Task: estimate the r2SCAN result for Fe₁₃Co₂ (C2/m).
Answer: calculated band gap 0.00 eV

Task: estimate the r2SCAN result for GeMoO₄ (P2₁/c).
Answer: calculated band gap 0.71 eV

Q: What does HSE06 give for Al₄NP₃ (Amm2) (at p = 4 GPa)?
A: The calculated band gap is 0.45 eV.

Task: estimate the r2SCAN result for Sr2Sc2O5 (Immm).
Answer: calculated band gap 3.10 eV

Q: What does r2SCAN give for AuNbS₂ (P6₃/mmc)?
A: The calculated band gap is 0.00 eV.

Task: estimate the HSE06 result for Mn(BF₄)F (C2/c).
Answer: calculated band gap 6.09 eV

Q: What does HSE06 give for Rb4AgAuP2 (C2/m)?
A: The calculated band gap is 1.61 eV.

In experiments on BiPO4 (P21/c), the band gap is 4.49 eV (powder, diffuse reflectance).
Task: estimate the r2SCAN result for hexagonal BiPO4 (P3121).
Answer: calculated band gap 4.92 eV

Q: What does HSE06 give for Zr₂Se₃ (C2/c)?
A: The calculated band gap is 0.00 eV.

Measurements on C18H12 (C2/c) at ambient pressure find an optical gap of 3.3 eV (20 K, transmission EELS).
Task: estimate the HSE06+D3 result for C₁₈H₁₂ (C2/c) (at p = 0.5 GPa).
Answer: calculated band gap 3.15 eV

Task: estimate the HSE06 result for CuV₆O₁₅ (P1).
Answer: calculated band gap 0.51 eV

Task: estimate the HSE06 result for BaSrBiSbO₆ (P1̄).
Answer: calculated band gap 2.91 eV

Task: estimate the HSE06 result for K2HgUCl6 (R3).
Answer: calculated band gap 2.94 eV

Q: What does r2SCAN give for Sr₃ReH₇ (P6₃/mmc)?
A: The calculated band gap is 1.03 eV.

Task: estimate the G0W0 with spin-orbit coupling result for Ba₂Sn (Fm3̄m).
Answer: calculated band gap 0.63 eV

Q: What does HSE06 give for Cs₄K₂BiP (P6̄m2)?
A: The calculated band gap is 0.57 eV.

Task: estimate the HSE06, corrected for spin-orbit coupling result for NaYTe4O10 (P42/nbc).
Answer: calculated band gap 4.49 eV

As measured, AgBiP2S6 (P-1) has a band gap of 1.7 eV (powder, 295 K, diffuse reflectance).
Q: What does r2SCAN0 give for AgBiP₂S₆ (P1̄)?
A: The calculated band gap is 2.93 eV.

Q: What does HSE06 give for CdZn₂PBr₃ (Pm)?
A: The calculated band gap is 2.62 eV.

Q: What does HSE06 give for SrTeSe2 (Pmn21)?
A: The calculated band gap is 1.40 eV.

Q: What does HSE06 give for ZrIrNiSn (R3m) (under uniaxial strain of +2.4% in the [112̄0] direction)?
A: The calculated band gap is 0.00 eV.

In the lab, SrO (Fm-3m) shows a band gap of 5.77 eV.
Task: estimate the r2SCANh result for rock-salt SrO (Fm3̄m).
Answer: calculated band gap 4.61 eV

Task: estimate the r2SCAN result for TlAlV₂O₈ (C2/m).
Answer: calculated band gap 2.50 eV

Task: estimate the HSE06 result for Sr₄PbTe₅ (I4/mmm).
Answer: calculated band gap 1.86 eV

Q: What does HSE06 give for Rb₂O₂ (Cmce)?
A: The calculated band gap is 3.65 eV.

Task: estimate the vdW-DF2 result for ZrV2S4Se2 (P-3m1).
Answer: calculated band gap 0.00 eV

Task: estimate the HSE06 result for NaHoSe₂ (R3̄m) (remark: 4f levels left out).
Answer: calculated band gap 2.64 eV

Q: What does RS-DDH give for Ba2SrCaS4 (Cmmm)?
A: The calculated band gap is 3.76 eV.

Q: What does r2SCAN+rVV10 give for MgInAsTe (P3m1)?
A: The calculated band gap is 0.67 eV.

Task: estimate the PBEsol result for Na₃SiTe₃ (C2/m).
Answer: calculated band gap 1.49 eV

Task: estimate the HSE06 result for YScO₂Se (P2₁/m).
Answer: calculated band gap 3.25 eV

Task: estimate the r2SCAN result for Lu₅Pt₃ (P6₃/mcm).
Answer: calculated band gap 0.00 eV